Measured properties

- CdPH5C2O4 (Pmn21, 26 atoms per cell, 100 K, diffraction): volume of the conventional unit cell (measured) 288 Å³
- Al2Cu (θ' (tetragonal), I4/mmm, 6 atoms per cell, precipitate in Al alloy matrix): volume of the conventional unit cell (measured) 95.6 Å³
- TbH2 (Fm-3m, Z = 4, diffraction): volume of the conventional unit cell (measured) 144.4 Å³
- Na3MgCl(CO3)2 (northupite, Fd-3, Z = 16): volume of the conventional unit cell (measured) 2839 Å³